[DFT-HSE06] ordered SrSe0.5S0.5 [P4/mmm], (100) facet, terminated by half a plane of SrSe over SrS, from the bulk band edges: surface electron affinity = 2.13 eV
[MACE-MPA-0 (machine-learned potential)] W5Mo4 [I4/mmm], at a pressure of 5 GPa (remark: without LO-TO splitting): top optical phonon = 255 cm-1
[DFT-r2SCAN] TiNiSi [P-62m]: volume = 12.9 Å³/atom; vs expt.: TiNiSi (Pnma): volume = 13.19 Å³/atom (diffraction)
[DFT-r2SCAN] strontium carbodiimide [C2/m]: shear modulus (Hill average) = 12.81 GPa, Young's modulus (Hill average) = 35.96 GPa, highest zone-centre vibration of the computed cell = 2071 cm⁻¹, Poisson's ratio (Hill average) = 0.404, longitudinal speed of sound in a polycrystal = 5.089 km/s, transverse speed of sound in a polycrystal = 2.042 km/s
[HSE06+D3] CaSnS2 [R-3m], neutral S vacancy (V(S)), S-rich limit: defect formation energy = 3.45 eV
[DFT-r2SCAN] BaNdInO4 [P21/c], (10-1) surface, ending in O over O and BaInO: surface energy = 1.23 J/m2
[DFT-r2SCAN] La2InAlO6 [P21/c]: gap slope with pressure = 54.4 meV/GPa, calculated gap slope with log volume = -9.36 eV, calculated least direct gap slope with log volume = -10.1 eV, hydrostatic bulk modulus = 172 GPa
[DFT-r2SCAN] LiBaGdS3 [C2/m]: mean electron mass = 0.47 m_e
[SevenNet-l3i5+D3(BJ) (machine-learned potential)] ordered BBr1.5I1.5 [P-6], at a pressure of 1 GPa: volume = 31.4 Å³/atom
[DFT-r2SCAN] CuAgZn2 [P4/mmm]: mean Bader charge (Cu) = -0.10 e, mean Bader charge (Ag) = -0.35 e, mean Bader charge (Zn) = 0.23 e
[DFT-r2SCAN] η-Mn3N2 [I4/mmm], at 600 K (remark: metallic, and in good metals electrons carry most of the heat; by PBEsol, their part is 12 W/(m K) at 300 K; the lattice part leaves out scattering by electrons, so may be too high): lattice thermal conductivity = 8.8 W/(m K), isotopically pure lattice thermal conductivity = 8.8 W/(m K), lattice thermal conductivity in 100 nm grains = 7.2 W/(m K), lattice thermal diffusivity = 2.4 mm²/s, isochoric heat capacity = 3.70 MJ/(m³ K), heat capacity weighted anharmonic linewidth percent of frequency = 2.8
[r2SCAN+rVV10] La2AgInTe5 [Cmc21]: calculated band gap = 0.79 eV
[DFT-r2SCAN] HfRhIrGa [I-4m2]: mean Bader basin volume (Hf) = 11.7 Å³, mean Bader basin volume (Rh) = 17.3 Å³, mean Bader basin volume (Ir) = 20.5 Å³, mean Bader basin volume (Ga) = 12.2 Å³
[HSE06 with spin–orbit coupling] SrTeSe2 [Pm], electron carriers: Seebeck coefficient at 900 K (doping 1e+18 per cm³) = -473 μV/K, Seebeck coefficient at 900 K (doping 1e+19 per cm³) = -354 μV/K, Seebeck coefficient at 900 K (doping 1e+20 per cm³) = -187 μV/K, Seebeck coefficient at 900 K (doping 1e+21 per cm³) = -85 μV/K
[HISS] CaVGe3 [P63/mmc]: calculated band gap = 0.00 eV
[r2SCAN+rVV10] Ba6Zn6ZrS14 [I4/mcm]: elastic constant (C11) = 79.3 GPa, elastic constant (C12) = 33.4 GPa, elastic constant (C13) = 39.2 GPa, elastic constant (C33) = 119 GPa, elastic constant (C44) = 32.9 GPa, elastic constant (C66) = 29.1 GPa